Crystal & Space group & System & Functional & Bulk modulus K [GPa] & lab value \\
\hline
TaW2Mo13 intermetallic & P4/mmm, No. 123 & - & DFT-PBEsol & 283 & - \\
tantalum germanide (Ta7Ge) & Pm-3, No. 200 & lattice fixed to that of V7Ge & PET-OMat-S (machine-learned potential) & 560 & - \\
scandium nickel ruthenium carbide (ScNi2RuC) & P4/mmm, No. 123 & - & DFT-r2SCAN & 216 & - \\
Co2AuGe4 & R-3m & - & DFT-r2SCAN & 135 & - \\
Sr2Ga3Si & Fmmm & - & DFT-r2SCAN & 54 & - \\
Rb2LaNb2O7Cl & P4/mmm, No. 123 & - & DFT-r2SCAN & 61 & - \\
samarium ruthenium oxide (Sm3RuO7) & Amm2, No. 38 & - & DFT-r2SCAN & 127 & - \\
Na2CdBr4 & Cmmm & - & r²SCAN+rVV10 & 18 & - \\
ScRu4Ga3 intermetallic & Pmmm, No. 47 & - & DFT-r2SCAN & 198 & - \\
Mg2WPt9 intermetallic & P4/mmm, No. 123 & - & DFT-r2SCAN & 230 & - \\
orthorhombic Cu2GeSe3 & - & - & DFT-r2SCAN & 68 & - \\
ZrTiAgAu intermetallic & P4mm, No. 99 & - & DFT-r2SCAN & 126 & - \\
Zr4AsN2S & P-6m2, No. 187 & - & PET-OMat-S (machine-learned potential) & 165 & - \\
Na4P2S6 & C2/m & - & DFT-r2SCAN & 24 & - \\
Sr3Si5 & P-62m & - & DFT-r2SCAN & 49 & - \\
barium tin vanadium oxide (BaSnV2O8) & P-3m1, No. 164 & - & HISS+SOC & 77 & - \\
ZnO & Pm-3n & - & DFT-PBEsol & 116 & ZnO (zincite, P63mc): bulk modulus 142.6 GPa (single crystal, 298 K, adiabatic, constant electric field) \\
zirconium vanadium niobium nitride (ZrVNb2N4) & P3m1, No. 156 & - & DFT-PBEsol & 314 & - \\
VCr2SiC4 & P3m1, No. 156 & - & DFT-PBEsol & 223 & - \\
C40 NbSi2 & P6_222, No. 180 & - & DFT-r2SCAN & 184 & bulk modulus 191.5 GPa (single crystal, resonant ultrasound spectroscopy) \\
CrThSe3 & Pnma & - & DFT-r2SCAN & 69 & - \\
MgPtIn4 & I4/mcm & - & DFT-r2SCAN & 72 & - \\
Pt2Se3S & P-3m1 & - & r²SCAN+rVV10 & 46 & - \\
ThFe4Co intermetallic & P-6m2, No. 187 & - & DFT-r2SCAN & 136 & - \\